## monoclinic AgMgInSe3 (Cm)
r2SCAN meta-GGA results
calculated VBM–CBM gap: 0.7 eV

## TaTe2 (R3m), at 6 GPa
HSE06+D3(BJ) results
calculated VBM–CBM gap: 0.0 eV
observed: TaTe2 (C2/m) at ambient pressure: band gap 0 eV (metallic, no gap)

## thortveitite-type Sc2Ge2O7 (C2/m), +3% biaxial strain in the (100) plane, other dimensions held
DD-RSH-CAM results
calculated VBM–CBM gap: 7.6 eV

## Cs2O2 (Immm)
GW (G₀W₀@r2SCAN) results
calculated VBM–CBM gap: 4.0 eV

## rhombohedral CaCo2GeO6 (R-3)
DD-r2SCANH with spin-orbit coupling results
calculated VBM–CBM gap: 5.9 eV

## HfGeO4 (I-4m2)
M11 results
calculated VBM–CBM gap: 10.4 eV

## monoclinic BaIn2F8 (C2/m)
HSE06 hybrid DFT results
calculated VBM–CBM gap: 6.1 eV

## monoclinic CsKCd2AsP (C2/m)
HSE06 hybrid DFT results
calculated VBM–CBM gap: 0.8 eV

## rhombohedral AuPbAs (R3m)
evGW0@r2SCAN results
calculated VBM–CBM gap: 0.4 eV

## rhombohedral Ca3TcO6 (R-3)
HSE06 hybrid DFT results
calculated VBM–CBM gap: 1.4 eV

## trigonal BiNiTe (P3m1)
r2SCAN+rVV10 results
calculated VBM–CBM gap: 0.0 eV

## beta-Nb2C
PBEsol+DMFT results
calculated VBM–CBM gap: 0.0 eV
observed: NbC0.5 (alloy, orthorhombic): band gap 0 eV (a metal, no gap)